compound & symmetry & measured & theory & remark & result \\
\hline
RbCuAuCl$_{6}$ & P1 & - & HSE06 & - & theoretical least direct gap 2.66 eV; theoretical band gap with spin-orbit coupling 2.62 eV \\
tin dioxide & I$\bar{4}$3m & SnO2 (rutile, P42/mnm): band gap = 3.8 eV (powder, UV-vis-NIR diffuse reflectance), band gap = 3.5 eV & HSE06 & - & theoretical least direct gap 4.21 eV; theoretical band gap with spin-orbit coupling 4.18 eV \\
C$_{2}$H$_{8}$N$_{2}$O$_{7}$V$_{2}$Zn$_{2}$ & P2$_{1}$ & - & HSE06 & - & theoretical least direct gap 4.72 eV; theoretical band gap with spin-orbit coupling 4.67 eV \\
Cs3YAs2 & Ibam & - & HSE06 & - & theoretical least direct gap 1.21 eV; theoretical band gap with spin-orbit coupling 1.21 eV \\
Li$_{2}$TaVS$_{4}$ & P$\bar{6}$m2 & - & HSE06 & - & theoretical least direct gap 0.32 eV \\
Ba$_{8}$PtSi$_{2}$O$_{14}$ & C2/m & - & HSE06 & - & theoretical least direct gap 3.98 eV; theoretical band gap with spin-orbit coupling 3.87 eV; theoretical least direct gap with spin-orbit coupling 3.90 eV \\
RbTbSe2 & R-3m & - & r2SCAN+rVV10 & 4f levels left out & theoretical least direct gap 2.95 eV \\
Cs$_{2}$RbRuF$_{6}$ & Fm$\bar{3}$m & - & HSE06 & - & theoretical least direct gap 2.66 eV \\
LaCuCl$_{4}$ & I4$_{1}$/amd & - & HSE06 & - & theoretical least direct gap 4.28 eV; theoretical band gap with spin-orbit coupling 4.20 eV; theoretical least direct gap with spin-orbit coupling 4.24 eV \\
C$_{14}$H$_{12}$BClN$_{2}$O$_{2}$ & C2/m & - & HSE06 & - & theoretical least direct gap 3.73 eV; theoretical band gap with spin-orbit coupling 3.71 eV \\
Li$_{3}$SnSiO$_{4}$(BO$_{3}$) & P2$_{1}$/m & - & HSE06 & - & theoretical least direct gap 5.64 eV; theoretical band gap with spin-orbit coupling 5.61 eV; theoretical least direct gap with spin-orbit coupling 5.64 eV \\
monoclinic ULa2Ca3P6 & C2/m & - & HSE06 & - & theoretical least direct gap 1.24 eV; theoretical band gap with spin-orbit coupling 1.17 eV; theoretical least direct gap with spin-orbit coupling 1.17 eV \\
SrCrO(AsO$_{4}$) & C2/c & - & HSE06 & - & theoretical least direct gap 3.41 eV \\
SnSiSe$_{4}$ & P$\bar{4}$2c & - & HSE06 & - & theoretical least direct gap 1.30 eV; theoretical band gap with spin-orbit coupling 1.21 eV; theoretical least direct gap with spin-orbit coupling 1.25 eV \\
Ba2AgTaO5 & Cmmm & - & r2SCAN & - & theoretical least direct gap 2.22 eV \\
cesium hexabromotungstate(IV) & I4/mmm & - & r2SCAN & - & theoretical least direct gap 0.27 eV \\
P$_{2}$N$_{7}$H$_{12}$Cl & P$\bar{1}$ & - & HSE06 & - & theoretical least direct gap 6.36 eV; theoretical band gap with spin-orbit coupling 6.36 eV \\
Cs$_{2}$KBr$_{3}$ & P$\bar{3}$m1 & - & HSE06 & - & theoretical least direct gap 5.52 eV; theoretical band gap with spin-orbit coupling 5.35 eV; theoretical least direct gap with spin-orbit coupling 5.35 eV \\
HfTi2Pd4Sb4 & I-42m & - & GW (G0W0 from r2SCAN) & - & theoretical least direct gap 1.14 eV; quasiparticle weight at valence top 0.71; quasiparticle weight at conduction bottom 0.69; theoretical least direct gap with spin-orbit coupling 1.11 eV \\
AgCuHgI4 & P222 & - & HSE06 & - & theoretical least direct gap 1.68 eV; theoretical band gap with spin-orbit coupling 1.44 eV; theoretical least direct gap with spin-orbit coupling 1.44 eV \\
RbAmS2 & P63/mmc & - & HSE06 & - & theoretical least direct gap 2.03 eV \\
KCaMoCl$_{6}$ & P$\bar{3}$1c & - & HSE06 & - & theoretical least direct gap 4.13 eV \\
Ag$_{3}$GeF$_{9}$ & C2/c & - & r2SCAN & - & theoretical least direct gap 0.37 eV \\
octasulfur monoxide & Pca2$_{1}$ & - & HSE06 & - & theoretical least direct gap 3.33 eV \\
Cu$_{2}$BeSiSe$_{4}$ & I$\bar{4}$2m & - & HSE06 & - & theoretical least direct gap 1.75 eV; theoretical band gap with spin-orbit coupling 1.66 eV \\
chalcopyrite BeGeP$_{2}$ & - & - & HSE06 & - & theoretical least direct gap 1.92 eV; theoretical band gap with spin-orbit coupling 1.58 eV \\
Cs2OsCl6 & Fm-3m & - & HSE06 & - & theoretical least direct gap 1.63 eV \\
MnIn$_{2}$PuO$_{8}$ & Cmmm & - & HSE06 & - & theoretical least direct gap 1.92 eV \\
KNaB$_{12}$H$_{12}$ & P1 & - & HSE06 & - & theoretical least direct gap 6.52 eV; theoretical band gap with spin-orbit coupling 6.48 eV \\
RbAu2P & Cmcm & - & HSE06 & - & theoretical least direct gap 1.66 eV; theoretical band gap with spin-orbit coupling 1.61 eV; theoretical least direct gap with spin-orbit coupling 1.63 eV \\
Li3Ni4SbO8 & C2/m & - & HSE06 & - & theoretical least direct gap 3.28 eV \\
KYTiO$_{4}$ & Pbcm & - & HSE06 & - & theoretical least direct gap 4.03 eV; theoretical band gap with spin-orbit coupling 4.03 eV \\